Calculated properties

Sr₆P₃N (space group P2₁/c, No. 14) / r2SCAN / formation energy: -1.11 eV per atom
Ga₂MgLiBr₅ (space group Cmc2₁, No. 36) / r²SCAN+rVV10 / formation energy: -1.15 eV per atom
Pt₅Hf₃ (space group P4/mmm, No. 123) / r2SCAN / formation energy: -1.17 eV per atom
ErSi (erbium monosilicide) (space group Cmcm, No. 63) / LDA / formation energy: -0.90 eV per atom
AlKSi (space group P6̄m2, No. 187) / r2SCAN / formation energy: -0.10 eV per atom
RhLa₆Ge₂S₁₄ (space group P1, No. 1) / r2SCAN / formation energy: -1.84 eV per atom
NpPb₂KBr₈ (space group P2/m, No. 10) / r²SCAN+rVV10 / formation energy: -1.45 eV per atom
Ru₃LuO₉ (space group P2₁/m, No. 11) / r2SCAN / formation energy: -1.61 eV per atom
C₄H₁₀Te (space group P1, No. 1) / rVV10 / formation energy: -0.13 eV per atom
LiNiO2 (space group I41/a) / HSE06 / formation energy: -1.52 eV per atom [lab value: LiNiO2 (R-3m): formation enthalpy -593.2 kJ/mol (powder, 298 K, high-temperature oxide melt drop solution calorimetry)]
NaGeP (space group R3m, No. 160) / r2SCAN / formation energy: -0.37 eV per atom
IrLaGe (space group P2₁3, No. 198) / r2SCAN / formation energy: -0.94 eV per atom
CsLi2P (space group R-3m) / r²SCAN+rVV10 / formation energy: -0.66 eV per atom
ordered Hf₀.₅Ti₀.₅Si₂ (space group C2/m, No. 12) / PET-OMAD-S (machine-learned potential) / formation energy: -0.45 eV per atom
PaTc2Ga (space group P4/mmm) / r2SCAN / formation energy: -0.36 eV per atom
In₅PtMg₈ (space group I4̄m2, No. 119) / r2SCAN / formation energy: -0.21 eV per atom
IrZr (space group Cmcm, No. 63) / r2SCAN / formation energy: -0.97 eV per atom
NbTaO₅ (space group Pnma, No. 62) / r2SCAN / formation energy: -2.90 eV per atom
CaNi2Ga (space group R-3m) / r2SCAN / formation energy: -0.38 eV per atom
Tl3HgO4 (space group Pm-3m) / r2SCAN / formation energy: -0.45 eV per atom
Hf3Fe2In3 (space group P-62m) / r2SCAN / formation energy: -0.17 eV per atom
Rb2AuBr (space group Cmcm) / r²SCAN+SOC / formation energy: -1.17 eV per atom
Nb3TaO8 (space group Pmmm) / rSCAN (remark: doubtful: it includes the strain energy of another functional's geometry) / formation energy: -2.83 eV per atom
HfSrTe₃ (space group C2/m, No. 12) / r²SCAN+rVV10 / formation energy: -1.31 eV per atom
Cu₃V₂O₈ (copper(II) orthovanadate) (space group R3̄m, No. 166) / r²SCAN+U / formation energy: -1.57 eV per atom
Ga₈Ag₃Tb₃ (space group Immm, No. 71) / r2SCAN / formation energy: -0.52 eV per atom
PdScP (space group P6̄2m, No. 189) / HSE06 (remark: doubtful: it includes the strain energy of another functional's geometry) / formation energy: -1.44 eV per atom
In₀.₆₂₅Mo₀.₃₇₅P (space group F4̄3m, No. 216), disordered solid solution / r²SCAN+rVV10 (remark: The cell didn't keep the structure that is given, since its atoms lie 0.42 Å (rms) from their sites, so its values are those of a distorted form) / formation energy: -0.09 eV per atom
Al₆CuZnBa₂ (space group R3̄m, No. 166) / PET-OMat-S (machine-learned potential) / formation energy: -0.11 eV per atom
Nd₇AsBr₁₂ (space group R3̄, No. 148) / r²SCAN+rVV10 / formation energy: -1.96 eV per atom
K3In2As3 (space group Cmce) / r²SCAN+rVV10 / formation energy: -0.59 eV per atom
Al₂In₃P₄Sb (space group R3m, No. 160) / r2SCAN / formation energy: -0.39 eV per atom